Simulation summary

Compound, Space group, Case, Functional, Result, experimental value
Ho6FeBi2, P-62m, -, r²SCAN+rVV10, hull distance 0.0 meV atom⁻¹; electronic DOS g(EF) 0.69 per eV per atom; band value of the electronic specific heat coefficient 14.67 mJ/(mol K²); crystallographic density Dx 9.99 g/cm3; total magnetic moment without the 4f contribution 0.47 μB per formula unit; formation energy per atom including spin-orbit coupling -0.504 eV/atom, -
Sc3Pd2 (100), "P4/mbm, tetragonal", t_film = 7.3 Å, PBEsol+DMFT, Sommerfeld coefficient 20.085 mJ/(mol K²), -
TiV3Ga2, "C2/m, monoclinic", -, r²SCAN, hull distance 88 meV atom⁻¹; cohesive energy 4.34 eV/atom; electronic DOS g(EF) 0.49 per eV per atom; band value of the electronic specific heat coefficient 6.90 mJ/(mol K²); crystallographic density Dx 6.48 g/cm3, -
anatase titania (TiO2), -, -, r²SCAN, orientation-averaged linear thermal expansion coefficient αL(300 K) 4.519 ×10⁻⁶ K⁻¹; heat-capacity-weighted average of the mode Grüneisen parameters at 300 K 0.954; constant-pressure heat capacity at 300 K 55.38 J/(mol K); entropy at 298.15 K 49.50 J/(mol K), "linear thermal expansion coefficient = 10.2 10⁻⁶/K (anatase, polycrystal), heat capacity = 56.7 J/(mol K) (anatase, 298 K), standard entropy = 49.89 J/(mol K) (298.15 K, evaluated compilation); TiO2 (rutile, P42/mnm): Grüneisen parameter = 1.657 (298 K, thermal, from Hill average bulk modulus, resonance)"
Ba4RhSn, C2/c, -, r²SCAN, hull distance 61 meV atom⁻¹; cohesive energy 3.24 eV/atom; electronic DOS g(EF) 0.37 per eV per atom; band value of the electronic specific heat coefficient 5.28 mJ/(mol K²); crystallographic density Dx 5.29 g/cm3; formation energy per atom including spin-orbit coupling -0.436 eV/atom, -
Sr2ZnAsN, "P2_1/m, monoclinic", -, r²SCAN, vib. entropy (50 K) 18.0 J/(mol K); vib. entropy (100 K) 58.5 J/(mol K); vib. entropy (200 K) 123.0 J/(mol K); vib. entropy (298 K) 167.0 J/(mol K); vib. entropy (600 K) 250.0 J/(mol K); vib. entropy (1000 K) 313.0 J/(mol K), -
CoSn(BO3)2, R-3, -, r²SCAN+U, vib. entropy (50 K) 5 J/(mol K); vib. entropy (100 K) 26 J/(mol K); vib. entropy (200 K) 84 J/(mol K); vib. entropy (298 K) 138 J/(mol K); vib. entropy (600 K) 267 J/(mol K); vib. entropy (1000 K) 381 J/(mol K), -
Pd2CuAg3, "P-1, triclinic", -, r²SCAN, hull distance 56 meV atom⁻¹; cohesive energy 3.49 eV/atom; electronic DOS g(EF) 0.30 per eV per atom; band value of the electronic specific heat coefficient 4.32 mJ/(mol K²); crystallographic density Dx 10.7 g/cm3, -
ThCr2Si2-type BaRh2As2, -, -, PBEsol+DMFT, Sommerfeld coefficient 8.765 mJ/(mol K²), -
Nb4CuTe8, "F-43m, cubic", -, PBEsol+DMFT, Sommerfeld coefficient 34.28 mJ/(mol K²), -
NbAu4, I4/mmm, "(001) surface, 10.2 Å film", PBEsol+DMFT, Sommerfeld coefficient 5.135 mJ/(mol K²), -
MnFePt4Ga2, "P4/mmm, tetragonal", -, r²SCAN, hull distance 47 meV atom⁻¹; cohesive energy 5.12 eV/atom; electronic DOS g(EF) 0.42 per eV per atom; band value of the electronic specific heat coefficient 7.92 mJ/(mol K²); crystallographic density Dx 14.81 g/cm3; formation energy per atom including spin-orbit coupling -0.562 eV/atom, -